HSE06 predicts that Al₄NP₂As (P3m1) (external pressure of 7.5 GPa) has a calculated Eg^dir of 0.822 eV.
r2SCANh predicts that PbSc₂O₄ (Pnma) has an average volume per atom of 12.7 Å³ per atom.
r2SCAN with HSE06's shift predicts that amorphous Ge50Sb12Te38 (remark: a learned potential made the glass) has a refractive index (1550 nm) of 4.932.
HSE06 gives TeO₂ (tellurium dioxide) (Ima2) a calculated Eg^dir of 3.829 eV. Experimentally, TeO2 (alpha-TeO2 (paratellurite), P41212) has a smallest direct gap of 3.79 eV (powder, diffuse reflectance spectroscopy).
PET-MAD-S 1.6 (machine-learned potential) gives substitutional Re on the Al site in V₃Al (Pm3̄n) (on 1 of 8 sublattice sites) a substitution energy of -0.36 eV.
HSE06 predicts that Pt₂HfSi (Cmcm) has a calculated Eg of 0.00 eV.
r2SCAN gives La₄Rh₈P₉ (Cmcm) a shortest P–P distance of 2.09 Å, a nearest-neighbour bond length d(Rh–P) of 2.30 Å, a nearest-neighbour bond length d(La–P) of 2.89 Å and a nearest-neighbour bond length d(La–Rh) of 3.13 Å.
r2SCAN+rVV10 predicts that In₂Ge₂S₃ (P3̄m1) has a calculated Eg of 0.46 eV.